First-principles data

Nb5Pd2 (I4/mmm), neutral interstitial C atom (C_i), 35-atom cell, Nb-rich; DFT-HSE06 (remark: doubtful: it includes the strain energy of another functional's geometry); ΔEf: -0.91 eV
amorphous LaAlO3, interstitial Ag, mean over sites; DFT-HSE06 (remark: this method missed its lab check; a learned potential made the glass); vertical trap level above the valence band edge for q = +2 → +1: 2.47 eV; vertical charge transition level below the CBM, charge +2 to +1: 2.81 eV; vertical trap level above the valence band edge for q = 0 → +1: 2.62 eV; vertical charge transition level below the CBM, charge 0 to +1: 2.65 eV
AgCo4 (I4/m); PBEsol+DMFT; long-time d-shell moment in the paramagnet (maximum over sites): 1.016 μB; max. d-shell μ_inst: 1.671 μB; quasiparticle mass enhancement: 2.877
AgCd2GaSe2S2 (Pm); r2SCAN+rVV10; average Ag Bader charge: 0.37 e; average Cd Bader charge: 0.87 e; average Ga Bader charge: 1.17 e; average Se Bader charge: -0.74 e; average S Bader charge: -0.89 e
Th2CH2 (P-3m1); DFT-r2SCAN; minimum Th–H interatomic distance: 2.40 Å; minimum Th–C interatomic distance: 2.64 Å
LiCaCoF6 (C2/c); r2SCAN+U; pressure coefficient of the band gap dE_g/dP: 2.6 meV/GPa; calculated band-gap deformation potential dE_g/d ln V: -0.18 eV; calculated direct band gap deformation potential ∂Eg,dir/∂ln V: -0.18 eV; d ln M/d ln V: 0.01; incompressibility K: 69.3 GPa
CsTlHfF6 (P312); DFT-r2SCAN; per-atom electron population of the occupied Hf(5d) states: 1.5; mean energy of the filled hafnium 5d states measured from the valence band edge: -3.32 eV; per-atom electron population of the occupied F(2p) states: 5.6; mean energy of the filled fluorine 2p states measured from the valence band edge: -2.31 eV
Sr2PdAuIn4 (Amm2); DFT-r2SCAN; reflectance dip wavelength: 660 nm; reflectivity at the bottom of the spectral dip: 51 %
Mg4Co (Ibam); DFT-r2SCAN; saturation magnetization: 0.16 T; spin polarization P at the Fermi energy: -3 %
LaPdSi2 (Cmcm); DFT-r2SCAN; main component Vzz of the EFG tensor at La: 3.88 ×10²¹ V/m²; La quadrupolar asymmetry parameter ηQ: 0.37; size of the La NMR quadrupolar coupling CQ: 19.3 MHz; highest La NQR frequency: 4.08 MHz; main component Vzz of the EFG tensor at Pd: 2.45 ×10²¹ V/m²; Pd quadrupolar asymmetry parameter ηQ: 0.63
scheelite CaWO4; DFT (LDA) (remark: from a calculation that gave no moduli); single-crystal elastic constant C11: 164 GPa; single-crystal elastic constant C12: 87.4 GPa; single-crystal elastic constant C13: 52.4 GPa; single-crystal elastic constant C33: 148 GPa; single-crystal elastic constant C44: 31.0 GPa; single-crystal elastic constant C66: 29.6 GPa; vs lab value: C11 146 GPa (tetragonal, single crystal, 298 K), C12 55.4 GPa (single crystal, 293 K), C13 50.4 GPa (single crystal, 293 K), C33 130.2 GPa (300 K, ultrasound velocities), C44 35.2 GPa (1.5 K, ultrasound velocities), C66 47.7 GPa (4.2 K, ultrasound velocities)
Cu2MgO4 (Fd-3m); DFT-r2SCAN; mean Bader basin volume V_Bader of Cu: 7.5 Å3; mean Bader basin volume V_Bader of Mg: 5.2 Å3; mean Bader basin volume V_Bader of O: 12.8 Å3
orthorhombic RuB2 (001) surface, Ru-terminated, with 2 B beneath; DFT-r2SCAN; outward displacement of the outermost Ru atoms relative to the slab centre: -0.11 Å
MnFe3Co (010) surface (Cm), 3.9 Å film; DFT-r2SCAN; average DOS within approximately ±0.2 eV of the Fermi level: 0.835 states/eV per atom; spin polarization near the Fermi level: -66.65 %; largest atomic spin magnetic moment: 3.885 μB
LuAlO3 (Pnma); DFT-r2SCAN; average phonon frequency of the Lu atoms: 137 cm⁻¹; average phonon frequency of the Al atoms: 431 cm⁻¹; average phonon frequency of the O atoms: 481 cm⁻¹
SrCoF5 (100) surface (C2/c), F-terminated, with F and SrCoF beneath, from the bulk band edges; r2SCAN+U; surface IP: 9.02 eV